When Zr3SeTe5 (P3m1, No. 156) is calculated with rev-vdW-DF2, the lattice constant a is 3.904 Å, the lattice constant c is 19.77 Å, the density is 6.305 g/cm³ and the mean distance to the nearest neighbour is 2.857 Å.

When a (100) slab of TmPdAl (Pnma, No. 62) (Tm termination above Al) is calculated with DFT-r2SCAN, the surface energy is 1.52 J/m².

When NiCu3 (Cmmm) is calculated with DFT-r2SCAN, the phonon energy below which half of the resistivity at 77 K lies is 19 meV.

When Cu and Sn on each other's sites in NiAs-type CuSn (P63/mmc) (charge: 0) is calculated with DFT-r2SCAN, the energy to exchange two nearby atoms is 2.06 eV.

When Ba2Au2Al (C2/m, No. 12) is calculated with DFT-r2SCAN, the states at the Fermi level per eV per atom of its element (Ba 5d) is 0.79, the states at the Fermi level per eV per atom of its element (Au 5d) is 0.060 and the states at the Fermi level per eV per atom of its element (Al 3p) is 0.61.

We ran DFT-HSE06 on ZnHSe (C2/m, No. 12) and found that its computed least direct gap is 3.03 eV, its computed band gap with spin-orbit coupling is 2.89 eV and its computed least direct gap with spin-orbit coupling is 2.89 eV.

We ran DFT-r2SCAN on BaY2Ni4Ga2 (C2/m, No. 12) and found that its mean Bader basin volume (Ba) is 25.5 Å³, its mean Bader basin volume (Y) is 17.0 Å³, its mean Bader basin volume (Ni) is 18.1 Å³ and its mean Bader basin volume (Ga) is 20.0 Å³.

When Ba2Pt4In3Sn (P-4m2) is calculated with DFT-r2SCAN, the resistivity times mean free path along worst axis is 45.5 ×10⁻¹⁶ Ω m².

We ran r2SCAN + spin-orbit coupling on AgCuAl2Se4 (I-42m, No. 121) (remark: The undoped crystal's own electrons and holes change the coefficient by 10 μV/K or more up to 10¹⁸ per cm³ at 900 K, and the second set's often at heavier doping and lower temperature too. Those values hang on the gap, and on giving electrons and holes the same relaxation time. r2SCAN usually makes a gap too narrow. HSE06 gives these bands a gap of 1.68 eV) and found that its undoped conductivity over relaxation time (600 K) is 0.00017 ×10¹⁸ per Ω m s and its undoped conductivity over relaxation time (900 K) is 0.011 ×10¹⁸ per Ω m s.

When DyAgTe2 (P-421m, No. 113) is calculated with r2SCAN + spin-orbit coupling (remark: The undoped crystal's own electrons and holes change the coefficient by 10 μV/K or more up to 10¹⁸ per cm³ at 900 K, and the second set's often at heavier doping and lower temperature too. Those values hang on the gap, and on giving electrons and holes the same relaxation time. r2SCAN usually makes a gap too narrow. In the DFT code and without spin-orbit coupling, HSE06 gives these bands a gap of 1.42 eV), the undoped Seebeck coefficient with scattering by density of states (600 K) is 412 μV/K and the undoped Seebeck coefficient with scattering by density of states (900 K) is 250 μV/K.

We ran DFT-r2SCAN on BaC2O4 (P-1) and found that its elastic constant (C11) is 65.6 GPa, its elastic constant (C12) is 45.6 GPa, its elastic constant (C13) is 36.0 GPa, its elastic constant (C22) is 93.0 GPa, its elastic constant (C23) is 56.1 GPa and its elastic constant (C33) is 55.2 GPa.

When orthorhombic La2TiO5(001) on top of tetragonal ZnGeP2(110) is calculated with r2SCAN+rVV10 with HSE06 band edges, the valence offset (film less substrate) is -2.75 eV and the conduction offset (film less substrate) is 0.47 eV.

We ran DFT-r2SCAN on Ag2F3 (C2/c, No. 15) and found that its electron density of states mass is 5.8 m_e, its effective density of conduction states at 300 K is 3.5e+20 per cm³, its distance to the next conduction band of its spin is 0.00 eV, its hole mass is 3.2 m_e, its hole density of states mass is 3.4 m_e and its effective density of valence states at 300 K is 1.6e+20 per cm³.

When BaZrTeO6 (P-31c, No. 163) is calculated with r2SCAN with the gap of HSE06, with independent particles, the highest principal long-wave refractive index is 1.84 and the energy of the single oscillator that stands for its dispersion is 10.2 eV.

We ran DFT-r2SCAN on PdIn on Si(110) and found that its interface energy is 0.48 J/m².

We ran r2SCAN+rVV10 on GeClF3 (Cmc21) (at 3 GPa) and found that its volume is 15.2 Å³ per atom.

We ran DFT-r2SCAN on Ti5NbC3 (C2/m) and found that its unscreened plasma energy of free electrons is 3.17 eV, its least unscreened plasma energy over polarisations is 2.93 eV, its sunlight absorbed by an opaque piece is 50 %, its daylight through a 10 nm film is 28 % and its mean interband ε2 from 800 to 2500 nm is 22.

In experiments on WV2O6 (P42/mnm), the ordered moment is 0.9 μB (for V, neutron powder diffraction). We ran rMS-RPBEl on trirutile WV2O6 and found that its density of states within about 0.4 eV of the Fermi level is 0.332 states/eV per atom, its spin polarisation near the Fermi level is 97.88 % and its largest spin moment on one atom is 1.793 μB.

We ran DFT-r2SCAN on Cu2HgSiSe2S2 (Fmm2) (remark: without LO-TO splitting) and found that its highest zone-center phonon is 465 cm⁻¹.

We ran the RPA on formation and cohesion (on r2SCAN's orbitals) on LiLaBi2 (P4/nmm, No. 129) and found that its formation energy by the RPA is -0.84 eV per atom.

We ran DFT-PBEsol on Ag2CuSbSe4 (Fmm2, No. 42) and found that its lattice constant a is 8.101 Å, its lattice constant b is 8.117 Å, its lattice constant c is 12.16 Å, its density is 5.955 g/cm³ and its mean distance to the nearest neighbour is 2.459 Å.

When SrAgSbS3 (P21/m) is calculated with DFT-r2SCAN, the nearest neighbours (Sb–S) is 2.56 Å, the nearest neighbours (Ag–S) is 2.60 Å and the nearest neighbours (Sr–S) is 2.98 Å.

When C13H12ClN3O3S (P-1, No. 2) is calculated with r2SCAN+rVV10, the electron effective mass is 6.30 electron masses.

When a (001) slab of WO3 (P212121, No. 19) (O termination above WO2, from the bulk band edges) is calculated with DFT-HSE06, the surface ionization energy is 9.05 eV.